Calculated properties

## Cs2MgGe4 (No. 44)
r²SCAN results
density ρ: 3.35 g/cm3
energy relative to competing phases: 78 meV/atom
cohesive energy: 2.86 eV per atom

## CuHg2InS4 (No. 31), (210) slab, slab: large
the study of adsorption in HSE06 (starting from r²SCAN's structures) results
remark: at this coverage
hydrogen adsorption energy calculated with the HSE06 hybrid functional: 0.56 eV

## Cs2HgOsF6 (No. 12)
r²SCAN results
mean atomic volume: 23 A^3/atom

## PaSbO5 (No. 15)
DD-r²SCANH with spin-orbit coupling results
lowest direct band-to-band transition energy minus band gap in DD-r2SCANH: 0.12 eV

## anti-Ruddlesden–Popper Ba4As2O, (101) slab, Ba termination above As, from the bulk band edges
r²SCAN+rVV10 results
CBM depth below vacuum: 1.4 eV

## Ca2VO3(AsO4) (Cm), at 300 K
r²SCAN results
κ-weighted median phonon speed: 2.8 km s⁻¹

## Zr3InN (No. 221)
HISS results
elastic stiffness coefficient c11: 11.90 GPa
elastic stiffness coefficient c12: 227.1 GPa
elastic stiffness coefficient c44: -7.27 GPa

## CuMg2V2O8 (P21/c)
r²SCAN results
conduction-band effective mass along b: 2.2 m₀
me* at 19° from [101]: 3.8 m₀
me* at 22° from [10−1]: 26 m₀

## InAlSb2 (R3m)
r²SCAN+rVV10 results
Al–Sb nearest-neighbor distance: 2.66 Å
In–Sb nearest-neighbor distance: 2.78 Å

## amorphous Ni66Si27P7
r²SCAN results
remark: a learned potential made the glass; some cells are partly ordered
harmonic phonon specific heat at 500 K: 0.492 J/g·K
harmonic phonon specific heat at 600 K: 0.499 J/g·K

## C3H10BaNO9P3 (P-1)
r²SCAN+rVV10 results
m*_DOS (electrons): 2.1 m₀
NC (300 K): 7.6e+19 cm⁻³
gap to the next-higher conduction band: 0.23 eV
effective mass of holes: 22 m₀
density of states effective mass of holes: 14 m₀
NV (300 K): 1.3e+21 cm⁻³

## C6H10Cl6O2 (No. 14)
r²SCAN+rVV10 results
G: 5.0 GPa
modulus of elasticity in tension: 12.9 GPa
Poisson's ratio (μ): 0.30
density ρ: 1.78 g/cm3
bulk modulus B: 10.6 GPa
universal anisotropy index (5G_V/GR + KV/KR − 6): 0.80

## La8Ru2Rh3 (No. 12)
r²SCAN results
mean atoms-in-molecules (AIM) basin volume for La: 29.5 Å^3
mean atoms-in-molecules (AIM) basin volume for Ru: 32.2 Å^3
mean atoms-in-molecules (AIM) basin volume for Rh: 30.1 Å^3

## L12 Pt3Ag (No. 221), +1% strain applied along the [110] axis
optB88-vdW results
remark: without LO-TO splitting
top zone-centre optical mode: 194 cm-1

## HfTiNbGe (P4mm)
HSE06 results
lowest optical phonon frequency at Γ (imaginary shown as negative): 132.7 cm-1

## MnCo3As4 (No. 10)
r²SCAN results
K0: 112 GPa

## BaAgGe3 (No. 42)
PBEsol results
mean atomic volume: 22 A^3/atom

## Ca3Cu2Ge4 (C2/m)
r²SCAN results
Ca-3d N(EF) per eV per Ca atom: 0.29
Cu-3d N(EF) per eV per Cu atom: 0.15
Ge-4s N(EF) per eV per Ge atom: 0.028
Ge-4p N(EF) per eV per Ge atom: 0.44

## Hf2NiSi (No. 11)
r²SCAN results
interband contribution to ε2 at 0.5 eV: 84
interband contribution to ε2 at 0.75 eV: 55
interband contribution to ε2 at 1 eV: 30
interband contribution to ε2 at 1.25 eV: 20
interband contribution to ε2 at 1.5 eV: 19
interband contribution to ε2 at 2 eV: 13

## wurtzite ZnS (P63mc)
r²SCAN results
rate of change of the top mode's frequency with pressure: 6.0 cm-1/GPa
mode gamma of the highest-energy phonon: 1.39
minimum mode Grüneisen parameter γ_min (ω ≥ 50 cm-1): -1.1
bulk modulus B: 78 GPa
experimental value: bulk modulus = 76 GPa (single crystal)

## CaAu2O4 (I41/a)
r²SCAN results
root-mean-square displacement of Ca along one axis at 298 K: 0.085 Å
root-mean-square displacement of Au along one axis at 298 K: 0.063 Å
root-mean-square displacement of O along one axis at 298 K: 0.081 Å

## MgZr2Rh (No. 99), neutral vacant Mg site (VMg), simulation box of 32 atoms
EV93 results
density of states within about 0.4 eV of the Fermi energy: 0.660 states/eV per atom

## RbCu2AuS2 (C2/m)
r²SCAN+rVV10 results
average electron effective mass: 0.46 m₀

## Na(H3PO4)(HSO4) (No. 4), (001) slab, H termination above O, O and P, from the bulk band edges
r²SCAN+rVV10 results
CBM depth below vacuum: 0.8 eV